Calculations on V2Se3Te (space group P-6m2) (keeping the Mo2Se3Te lattice) with HSE06+D3(BJ) yield a lowest zone-center optical phonon frequency (negative if imaginary) of -250.7 cm^-1.
Calculations on PtCu2Al4 (space group Cmmm) with PET-OMAD-S (machine-learned potential) yield a lowest zone-center optical phonon frequency (negative if imaginary) of 69.74 cm^-1.
With SevenNet-0 (machine-learned potential), we obtain for Sn2Si3Ge3 (space group Pm) (-1% [001] uniaxial strain) a lowest zone-center optical phonon frequency (negative if imaginary) of 51.61 cm^-1.
When unstrained HfSiO4 (I41/amd) is measured, the thermal conductivity is 13.3 W/(m K) (polycrystal, 97.6% dense, 303 K, laser flash and hot disk) and the thermal conductivity is 11 W/(m K) (polycrystal, 295 K). Calculations on HfSiO4 (space group I41/amd) (+3% shear strain between [110] and [001]) with DFT (r2SCAN) yield a lowest zone-center optical phonon frequency (negative if imaginary) of 145.4 cm^-1, a mean phonon thermal conductivity κph at a temperature of 300 K of 18.74 W/m-K, an in-plane (⊥ c) lattice thermal conductivity at 300 K of 18.15 W/m-K, a lattice thermal conductivity in the c direction at 300 K of 19.93 W/m-K and an average κL at 300 K (isotopically pure) of 18.86 W/m-K.
Calculations on ScGa3Al4N8 (space group P3m1) with PET-MAD-S 1.6 (machine-learned potential) yield a lowest zone-center optical phonon frequency (negative if imaginary) of 56.61 cm^-1, a mean phonon thermal conductivity κph at a temperature of 300 K of 89.60 W/m-K, an in-plane (⊥ c) lattice thermal conductivity at 300 K of 113.9 W/m-K, a lattice thermal conductivity in the c direction at 300 K of 40.96 W/m-K and an average κL at 300 K (isotopically pure) of 93.79 W/m-K.
Calculations on Pt2SSe (space group P-4m2) (-3% strain along [110], no Poisson relaxation) with SG4 yield a lowest zone-center optical phonon frequency (negative if imaginary) of 95.96 cm^-1.
Calculations on Cu2ZnPbSe4 (space group I-4) with DFT-PBEsol yield a lowest zone-center optical phonon frequency (negative if imaginary) of 55.72 cm^-1, a mean phonon thermal conductivity κph at a temperature of 300 K of 4.930 W/m-K, an in-plane (⊥ c) lattice thermal conductivity at 300 K of 4.977 W/m-K, a lattice thermal conductivity in the c direction at 300 K of 4.836 W/m-K and an average κL at 300 K (isotopically pure) of 4.973 W/m-K.
Calculations on HgZnCdSe3 (space group Cc) (-2% uniaxial strain along [010]) with DFT-PBEsol yield a lowest zone-center optical phonon frequency (negative if imaginary) of 26.55 cm^-1.
With MACE-MPA-0 (machine-learned potential), we obtain for LaAu2ZnGe (space group P4/nmm) a lowest zone-center optical phonon frequency (negative if imaginary) of 31.77 cm^-1.
Calculations on Ti2Ta5Nb (space group I4/mmm) with hybrid DFT (HSE06) yield a lowest zone-center optical phonon frequency (negative if imaginary) of -67.60 cm^-1.
Calculations on CaAl2B2O7 (space group R32) (P = 8 GPa) with DFT (r2SCAN) yield a lowest zone-center optical phonon frequency (negative if imaginary) of -89.41 cm^-1, an ε∞ (isotropic average) of 2.427, an isotropically averaged refractive index n(λ → ∞) of 1.558 and an optical birefringence (extraordinary minus ordinary) of -0.070.
Calculations on Ta2WN3 (space group P-62c) (keeping the Ta2NbN3 lattice) with PET-OMat-S (machine-learned potential) yield a lowest zone-center optical phonon frequency (negative if imaginary) of 131.3 cm^-1.
With DFT (r2SCAN), we obtain for MgZn5Se4Te2 (space group P3m1) a lowest zone-center optical phonon frequency (negative if imaginary) of 26.74 cm^-1.
With hybrid DFT (HSE06), we obtain for LaYPt2 (space group Amm2) a lowest zone-center optical phonon frequency (negative if imaginary) of 66.87 cm^-1.
Calculations on SbNTe (space group P21/c) with rVV10 (remark: doubtful: the result may have an error that comes from the set-up or the analysis) yield a lowest zone-center optical phonon frequency (negative if imaginary) of -38.71 cm^-1.
Calculations on V4Co4SiGe3 (space group P-43m) (P = 4 GPa) with SevenNet-0 (machine-learned potential) yield a lowest zone-center optical phonon frequency (negative if imaginary) of 105.6 cm^-1.